First-principles data

formula & symmetry & method & remark & result & experiment \\
\hline
LaFe₁₀Si₂ & Immm & r²SCAN & - & energy above the hull (EAH) 79 meV per atom; atomisation energy per atom 4.74 eV per atom; DOS(EF) 0.58 per eV per atom; unrenormalized Sommerfeld coefficient γ0 17.7 mJ/(mol K²); calculated density 7.17 g/cm3 & - \\
Cr₅Mn₆Al & Cmmm & r²SCAN & - & energy above the hull (EAH) 18 meV per atom; atomisation energy per atom 3.41 eV per atom; DOS(EF) 0.60 per eV per atom; unrenormalized Sommerfeld coefficient γ0 17.0 mJ/(mol K²); calculated density 6.01 g/cm3 & - \\
Hf₈C₅N₃ & R-3m & r²SCAN & - & energy above the hull (EAH) 5 meV per atom; atomisation energy per atom 7.92 eV per atom; DOS(EF) 0.20 per eV per atom; unrenormalized Sommerfeld coefficient γ0 7.5 mJ/(mol K²); calculated density 13.05 g/cm3; formation energy per atom including spin-orbit coupling -1.454 eV per atom & - \\
KLi₂Au₂As₂ & R-3m & r²SCAN & - & energy above the hull (EAH) 0.0 meV per atom; atomisation energy per atom 2.98 eV per atom; DOS(EF) 0.14 per eV per atom; unrenormalized Sommerfeld coefficient γ0 2.31 mJ/(mol K²); calculated density 6.75 g/cm3; formation energy per atom including spin-orbit coupling -0.614 eV per atom & - \\
Cu3Au-type PtCu₃ & - & r²SCAN & - & energy above the hull (EAH) 0.0 meV per atom; atomisation energy per atom 4.50 eV per atom; DOS(EF) 0.39 per eV per atom; unrenormalized Sommerfeld coefficient γ0 3.72 mJ/(mol K²); calculated density 12.81 g/cm3; formation energy per atom including spin-orbit coupling -0.147 eV per atom & formation enthalpy -43.19 kJ/mol (powder, direct synthesis calorimetry) \\
Dy₅NiPb₃ & P6₃/mcm & r²SCAN & 4f levels left out & energy above the hull (EAH) 15 meV per atom; DOS(EF) 0.75 per eV per atom; unrenormalized Sommerfeld coefficient γ0 16.02 mJ/(mol K²); calculated density 10.32 g/cm3; formation energy per atom including spin-orbit coupling -0.677 eV per atom & - \\
Tl3Mn2HfTe6 & C2/m & r2SCAN+rVV10 & - & energy above the hull (EAH) 14 meV per atom; atomisation energy per atom 3.54 eV per atom; DOS(EF) 0.30 per eV per atom; unrenormalized Sommerfeld coefficient γ0 8.5 mJ/(mol K²); calculated density 7.76 g/cm3; formation energy per atom including spin-orbit coupling -0.531 eV per atom & - \\
Sr₂CuAu₄Si₃ & P-4m2 & r²SCAN & - & energy above the hull (EAH) 47 meV per atom; atomisation energy per atom 4.02 eV per atom; DOS(EF) 0.32 per eV per atom; unrenormalized Sommerfeld coefficient γ0 7.6 mJ/(mol K²); calculated density 9.30 g/cm3; formation energy per atom including spin-orbit coupling -0.524 eV per atom & - \\
Sr4Cu3Au & Pmm2 & r²SCAN & - & energy above the hull (EAH) 33 meV per atom; atomisation energy per atom 3.02 eV per atom; DOS(EF) 0.58 per eV per atom; unrenormalized Sommerfeld coefficient γ0 10.88 mJ/(mol K²); calculated density 5.37 g/cm3; formation energy per atom including spin-orbit coupling -0.239 eV per atom & - \\
Y2Pd4SnGe3 & P-4m2 & r²SCAN & - & energy above the hull (EAH) 52 meV per atom; atomisation energy per atom 4.74 eV per atom; DOS(EF) 0.52 per eV per atom; unrenormalized Sommerfeld coefficient γ0 12.2 mJ/(mol K²); calculated density 8.20 g/cm3; formation energy per atom including spin-orbit coupling -0.782 eV per atom & - \\
ZrVMn & Imma & r²SCAN & - & energy above the hull (EAH) 0.0 meV per atom; atomisation energy per atom 4.69 eV per atom; DOS(EF) 0.49 per eV per atom; unrenormalized Sommerfeld coefficient γ0 3.48 mJ/(mol K²); calculated density 6.57 g/cm3 & - \\
AgNiNpO6 & P-31c & r2SCAN+U & - & energy above the hull (EAH) 168 meV per atom; DOS(EF) 0.25 per eV per atom; unrenormalized Sommerfeld coefficient γ0 5.31 mJ/(mol K²); calculated density 7.56 g/cm3; DOS at the Fermi level (SOC included) 0.31 per eV per atom & - \\